DFT results

Formula, Space group, Functional, Result, measured
AlCH, P4/nmm, r²SCAN+rVV10, computed VBM–CBM gap 1.2 eV, -
K₃PS₃, R3m, DFT (r2SCAN), enthalpy of formation -1.1 eV per atom, -
wurtzite magnesium sulfide, P6₃mc, WC, computed VBM–CBM gap 3.3 eV, -
Ca₂FeO₃Cl, P4/nmm, r²SCAN+U, maximum local magnetic moment 3.77 Bohr magnetons; magnetization 0.00 T; min(E_non-FM) − E_FM -223 meV per magnetic atom, "ordered moment 3.89 μB (for Fe, at 4 K, by neutron diffraction, on a powder)"